Simulation summary

With r²SCAN + spin-orbit coupling, we obtain for Cs2LiYAt6 (space group Fm-3m) a SOC-corrected r2SCAN band gap of 2.40 eV.

With DFT (r2SCAN), we obtain for Pt2IBr2Cl3 (space group Cc) a calculated band gap of 1.0 eV.

Calculations on a Ce dopant on a Ga site in Ga4Sb3As (space group I-42m) (in the growth environment that most promotes this defect) with r²SCAN+rVV10 with HSE06 band edges yield a defect formation energy at the valence band maximum (q = +1) of 2.58 eV, a defect formation energy at the valence band maximum (q = 0) of 2.70 eV, a defect formation energy at the valence band maximum (q = -1) of 3.91 eV and a defect formation energy at the valence band maximum (q = -2) of 5.02 eV.

In experiments on FeAl (Pm-3m), the ordered moment is 0 μB (for Fe). With HSE06+D3, we obtain for FeAl (space group Pm-3m) a spin moment at the Fe site of 2.73 μB.